{"compound": "PtIrHf", "space_group": "Cmcm, orthorhombic", "method": "r2SCAN", "absorption of a small sphere in water (400 to 700 nm) [μm²/μm³]": 10, "absorption of a small sphere in water (700 to 1350 nm) [μm²/μm³]": 4.3}
{"compound": "PtCoMn2N", "space_group": "P4/mmm, tetragonal", "method": "r2SCAN", "plasma frequency [eV]": 2.30, "rms Fermi velocity [×10⁵ m/s]": 2.51, "resistivity times mean free path [×10⁻¹⁶ Ω m²]": 25.7, "lowest plasma frequency [eV]": 2.20, "highest plasma frequency [eV]": 2.50, "resistivity times mean free path along best axis [×10⁻¹⁶ Ω m²]": 21.1}
{"compound": "FeNaP2O7", "space_group": "P2_1/c, monoclinic", "method": "HSE06", "sizes of the largest moments within atomic spheres (Fe) [μB]": 4.09}
{"compound": "Y4PtTe2Se", "space_group": "P2/m", "method": "r2SCAN+rVV10", "field gradient Vzz (Se) [×10²¹ V/m²]": -2.02, "field gradient's asymmetry (Se)": 0.19}
{"compound": "Sc3SnB", "space_group": "Pm-3m", "system": "electrons", "method": "r2SCAN with spin–orbit coupling", "remark": "The undoped crystal's own electrons and holes change the coefficient by 10 μV/K or more up to 10²¹ per cm³ at 300 K, up to 10²¹ at 600 K and up to 10²¹ at 900 K, and the second set's often at heavier doping and lower temperature too. Those values, of which some even have their sign reversed, hang on the overlap, and on giving electrons and holes the same relaxation time. r2SCAN can close a real gap. HSE06 gives these bands no gap", "highest power factor over relaxation time (300 K) [×10¹⁰ W/(m K² s)]": 1.1, "highest power factor over relaxation time (600 K) [×10¹⁰ W/(m K² s)]": 0.64, "highest power factor over relaxation time (900 K) [×10¹⁰ W/(m K² s)]": 0.35}
{"compound": "SnCa6Se2S6", "space_group": "Fm-3m, cubic", "method": "PBEsol", "mean electron effective mass [m_e]": 0.34}
{"compound": "FeSi2", "space_group": "Cmce, orthorhombic", "system": "evaluated at temperature T = 600 K", "method": "r2SCAN", "frequency below which heat is carried in 100 nm grains (50%) [cm-1]": 163, "frequency below which heat is carried in 100 nm grains (90%) [cm-1]": 328}
{"compound": "RbOsF6", "space_group": "R-3m", "method": "r2SCAN", "energy above hull [meV/atom]": 0.0, "cohesive energy [eV/atom]": 4.18, "density [g/cm³]": 4.92, "formation energy with spin-orbit coupling [eV/atom]": -2.415}
{"compound": "Mo2Gd2O7", "space_group": "I4_1/a, tetragonal", "method": "r2SCAN+U", "formation energy [eV/atom]": -2.91}
{"compound": "AuCu5Pd2", "space_group": "I4/mmm, tetragonal", "method": "r2SCAN", "electrons per atom (filled shells, Pd 4d)": 9.5, "band centre from the Fermi level (filled shells, Pd 4d) [eV]": -2.77, "electrons per atom (filled shells, Cu 3d)": 9.8, "band centre from the Fermi level (filled shells, Cu 3d) [eV]": -2.37, "electrons per atom (filled shells, Au 5d)": 9.7, "band centre from the Fermi level (filled shells, Au 5d) [eV]": -4.97}
{"compound": "CuGaTeSe", "space_group": "R3m", "method": "r2SCAN with spin–orbit coupling", "remark": "The undoped crystal's own electrons and holes change the coefficient by 10 μV/K or more up to 10²⁰ per cm³ at 300 K, up to 10²¹ at 600 K and up to 10²¹ at 900 K, and the second set's often at heavier doping and lower temperature too. Those values, of which some even have their sign reversed, hang on the overlap, and on giving electrons and holes the same relaxation time. r2SCAN can close a real gap. HSE06 gives these bands no gap", "undoped Seebeck coefficient (300 K) [μV/K]": -40, "undoped Seebeck coefficient (600 K) [μV/K]": -59, "undoped Seebeck coefficient (900 K) [μV/K]": -61}
{"compound": "RuW3N4", "space_group": "P-3m1, trigonal", "method": "PET-MAD-S 1.6 (machine-learned potential)", "remark": "doubtful: the cell is unstable against strain in DFT", "elastic constant C11 [GPa]": 484.5, "elastic constant C12 [GPa]": 203.6, "elastic constant C13 [GPa]": 188.4, "elastic constant C33 [GPa]": 416.3, "elastic constant C44 [GPa]": -93.26}
{"compound": "ordered GaAs0.75P0.25", "space_group": "P-43m, cubic", "method": "r2SCAN", "remark": "signs depend on the cell's orientation", "Pockels coefficient (r41) [pm/V]": 1.99}
{"compound": "TaZr3Se8", "space_group": "R-3m, rhombohedral", "method": "r2SCAN+rVV10", "volume [Å³/atom]": 25.1}
{"compound": "IrCo3Te8", "space_group": "C2/m, monoclinic", "method": "r2SCAN+rVV10", "mean Bader charge (Co) [e]": 0.10, "mean Bader charge (Ir) [e]": -0.45, "mean Bader charge (Te) [e]": 0.02}
{"compound": "AmSiF7", "space_group": "P2_1, monoclinic", "method": "r2SCAN", "net magnetic moment [μB/atom]": 0.67}
{"compound": "Ti2BaO5", "space_group": "Pnma, orthorhombic", "system": "(100) biaxial strain, ε = +0.75%", "method": "rigid-ion Morse (force field)", "volume [Å³/atom]": 13.9, "experiment": "unstrained Ti2BaO5 (C2): volume 12.70 Å³/atom (293 K, diffraction)"}
{"compound": "P213 PtAl(100) on Pmc21 AlGaN2(110) [wurtzite (10-10)], fit 2", "method": "r2SCAN+rVV10", "shortest distance across [Å]": 1.90, "interface dipole [eV]": 0.0276}
{"compound": "PtPdV2", "space_group": "P4/mmm, tetragonal", "method": "r2SCAN", "shear modulus [GPa]": 97.9, "Young's modulus [GPa]": 250, "Poisson ratio": 0.28, "density [g/cm³]": 11.8, "hydrostatic bulk modulus [GPa]": 187, "universal anisotropy index": 1.6}
{"compound": "Cr2AgBaO8", "space_group": "P-1, triclinic", "method": "r2SCAN shifted to the HSE06 gap", "theoretical onset above band gap [eV]": 0.02, "onset of direct absorption at 10 per μm [eV]": 2.05, "efficiency of an ideal solar cell 0.5 μm thick by direct absorption [%]": 20.5}
{"compound": "IrY6Si2", "space_group": "P-62m, hexagonal", "method": "r2SCAN", "resistivity times mean free path along worst axis [×10⁻¹⁶ Ω m²]": 47.0, "spin polarisation of current [%]": 35}
{"compound": "Co13Fe2", "space_group": "C2/m, monoclinic", "method": "r2SCAN", "formation energy [eV/atom]": -0.05}
{"compound": "ZnMgLaCa", "space_group": "F-43m, cubic", "method": "r2SCAN", "plasma frequency [eV]": 3.97, "rms Fermi velocity [×10⁵ m/s]": 4.37, "resistivity times mean free path [×10⁻¹⁶ Ω m²]": 14.3}
{"compound": "ordered TiGe0.5Si1.5", "space_group": "C222_1, orthorhombic", "system": "Fe at infinite dilution", "method": "r2SCAN", "remark": "it replaces Ti", "heat of solution at saturation [eV]": 1.32, "change of volume [Å³ per solute atom]": -5.4, "solute moment [μB]": 2.4}
{"compound": "Ta16FeZn7N32", "space_group": "P1, triclinic", "method": "r2SCAN", "remark": "the magnetic order is undecided", "net magnetic moment [μB/atom]": 0.08}
{"compound": "AgAuCl6", "space_group": "R-3, rhombohedral", "system": "ε_biax = -1.5% in the (0001) plane, all other strains zero", "method": "LDA", "lowest optical phonon at the zone centre (negative if imaginary) [cm⁻¹]": 48.19}
{"compound": "ordered In0.5Al0.5N", "space_group": "I-42d, tetragonal", "method": "r2SCAN", "theoretical band gap [eV]": 1.81, "experiment": "In0.5Al0.5N (alloy, wurtzite, P63mc): optical gap 2.56 eV (film, sputtered on sapphire, degenerate n-type 10^20-10^21 cm-3, Burstein-Moss shifted)"}
{"compound": "LiNH3I", "space_group": "Cmc2_1, orthorhombic", "method": "HSE06", "electronic permittivity": 2.76, "refractive index": 1.66, "birefringence": 0.051, "reflectance below the gap": 0.062, "electronic polarisability [Å³ per formula unit]": 8.35}
{"compound": "MnPd3O6", "space_group": "Cmmm", "method": "r2SCAN+U", "bulk modulus [GPa]": 198}
{"compound": "In2CaBa2O6", "space_group": "I4/mmm, tetragonal", "system": "electrons as charge carriers", "method": "HSE06 with spin–orbit coupling", "highest power factor over relaxation time (300 K) [×10¹⁰ W/(m K² s)]": 2.8, "highest power factor over relaxation time (600 K) [×10¹⁰ W/(m K² s)]": 8.1, "highest power factor over relaxation time (900 K) [×10¹⁰ W/(m K² s)]": 14}
{"compound": "beta-Ga2O3", "space_group": "C2/m", "system": "C on O's site next to Fe on Ga's site", "method": "r2SCAN", "binding energy (positive if they attract) (C_O(+3) + Fe_Ga(0) → C_O–Fe_Ga(+3)) [eV]": 0.42, "binding energy (positive if they attract) (C_O(+1) + Fe_Ga(0) → C_O–Fe_Ga(+1)) [eV]": 0.87, "binding energy (positive if they attract) (C_O(0) + Fe_Ga(0) → C_O–Fe_Ga(0)) [eV]": 0.43, "binding energy (positive if they attract) (C_O(-1) + Fe_Ga(0) → C_O–Fe_Ga(-1)) [eV]": 0.32, "binding energy (positive if they attract) (C_O(-1) + Fe_Ga(-1) → C_O–Fe_Ga(-2)) [eV]": 0.04}
{"compound": "Ta8BP3", "space_group": "P422", "method": "r2SCAN", "volume [Å³/atom]": 15.0}